According to r2SCAN, the (101) face of Mg₆Au (space group Cmcm) has a work function φ of 3.5 eV. At the r2SCAN level, the (010) surface of La2NiCu2 (space group Cmcm) (no spin) shows a work function φ of 2.5 eV. At the vdW-DF level, the (001) face of CrPdAs (space group Pnma) (15.1 Å slab) shows a work function φ of 4.3 eV. At the r2SCAN level, the (100) face of Ca₆Cu₂Sn₇ (space group C2/m) (Ca-terminated, with Sn beneath) shows a work function φ of 2.2 eV. At the PBEsol level, the (010) face of MnCoB₂ (space group Pmc2₁) (11.9 Å slab) shows a work function φ of 4.5 eV. According to LDA+SOC, a sheet of TaSe₂ (space group R3̄m) (1L) has a work function φ of 4.9 eV. As measured, TaSe2 (P63/mmc) has a work function of 5.5 eV (film, 4 layers, in-situ ultraviolet photoemission). At the r2SCAN level, the (112) surface of HfPd2 (space group I4/mmm) shows a work function φ of 4.0 eV. According to LDA, the (110) face of MgHfIr₂ (space group P4/mmm) (11.4 Å slab) has a work function φ of 4.4 eV.